{"compound": "TaVGe", "space_group": "Pnma", "system": "(010) surface plane, slab thickness = 6.8 Å", "method": "MGGAC", "theoretical band gap [eV]": 0.00}
{"compound": "Ca2Pd2Au15", "space_group": "R-3m", "method": "r2SCAN", "unscreened plasma energy of free electrons [eV]": 5.54, "least unscreened plasma energy over polarisations [eV]": 5.09, "plasmonic quality −ε1/ε2 at 633 nm": 0.61, "sunlight absorbed by an opaque piece [%]": 34, "daylight through a 10 nm film [%]": 34, "width of hyperbolic range [eV]": 0.00}
{"compound": "IrRh2Pt", "space_group": "P4/mmm", "system": "(110) surface plane, slab thickness = 3.8 Å", "method": "HSE06", "density of states within about 0.2 eV of the Fermi level [states/eV per atom]": 1.033}
{"compound": "RbFeS2", "space_group": "Immm", "method": "r2SCAN", "mean field temperature [K]": 2070, "Curie Weiss temperature [K]": -2460, "magnon bandwidth [meV]": 247, "fastest magnon speed [km/s]": 100, "observed": "RbFeS2 (C2/c): highest magnon energy = 203 meV (roughly, at 4 K, by inelastic neutron scattering, on a powder)"}
{"compound": "Ba6RhAu3", "space_group": "P2_1/c", "method": "r2SCAN", "formation energy [eV/atom]": -0.55}
{"compound": "Amm2 BaTiO3(010) on Pnma GdScO3(001)", "method": "r²SCAN+rVV10", "work of separation [J/m²]": 2.78, "shortest distance across [Å]": 2.05}
{"compound": "Sr2CrZrO6", "space_group": "I4/m", "method": "r²SCAN+U", "field gradient Vzz (Sr) [×10²¹ V/m²]": -1.94, "field gradient's asymmetry (Sr)": 0.00, "quadrupole coupling size (Sr) [MHz]": 14.3, "highest NQR line (Sr) [MHz]": 2.39, "field gradient Vzz (Cr) [×10²¹ V/m²]": -8.46, "field gradient's asymmetry (Cr)": 0.00}
{"compound": "Mg2WMoO6", "space_group": "P1", "method": "r²SCAN+U", "elastic constant (C24) [GPa]": -1.1, "elastic constant (C25) [GPa]": 17.0, "elastic constant (C26) [GPa]": -10.4, "elastic constant (C34) [GPa]": -2.9, "elastic constant (C35) [GPa]": 6.1, "elastic constant (C36) [GPa]": -4.8}
{"compound": "ZnRuAs", "space_group": "P4/nmm", "method": "HSE06", "density of states within about 0.2 eV of the Fermi level [states/eV per atom]": 0.333, "shear modulus (Hill average) [GPa]": 71.52, "Young's modulus (Hill average) [GPa]": 184.3, "elastic constant C11 [GPa]": 256.5, "elastic constant C12 [GPa]": 95.53, "elastic constant C13 [GPa]": 84.97}
{"compound": "Mo2C(010)/trigonal SiO2(10-10) interface", "method": "r²SCAN+rVV10", "shortest distance across [Å]": 1.83}
{"compound": "HfSi2 on Si(001), with Mo segregation", "method": "r²SCAN with HSE06 band edges", "remark": "this method failed its lab check", "electron barrier [eV]": 0.31, "hole barrier [eV]": 0.80}
{"compound": "Y3Rh2In", "space_group": "P4/mmm", "method": "optB88-vdW", "remark": "doubtful: it includes the strain energy of another functional's geometry", "formation energy [eV/atom]": -0.80}
{"compound": "C2/m TaSb2(20-1) on Pm-3m SmRh(110), fit 2", "method": "r²SCAN+rVV10", "work of separation [J/m²]": 2.09, "shortest distance across [Å]": 2.65, "contact potential [eV]": 1.42}
{"compound": "CaCu4P2", "space_group": "P4_2/mnm", "method": "r2SCAN", "vibrational free energy (50 K) [meV/atom]": 35, "vibrational free energy (100 K) [meV/atom]": 32, "vibrational free energy (200 K) [meV/atom]": 15, "vibrational free energy (298 K) [meV/atom]": -12, "vibrational free energy (600 K) [meV/atom]": -138, "vibrational free energy (1000 K) [meV/atom]": -363}
{"compound": "fergusonite lanthanum orthoniobate", "space_group": "C2/c", "system": "under +0.75% shear between [100] and [010]", "method": "PET-MAD-S 1.6+D3(BJ) (machine-learned potential)", "energy relative to the unstrained cell [meV/atom]": 0.120, "shear stress [GPa]": 0.364}
{"compound": "a-La0.9Hf0.1O0.94N0.4 on 4H-SiC", "method": "dielectric-dependent PBE0", "remark": "a learned potential made the glass", "theoretical insulator gap [eV]": 3.082}